Laboratory data

When Zn2H3C2SN3O5 (Pnma, 64 atoms per cell, 90 K, diffraction) is measured, the unit cell volume is 687.2 Å³.
Researchers measured CsCoF3 (9R, R-3m, hexagonal axes, Z = 9) and found that its unit cell volume is 751.2 Å³.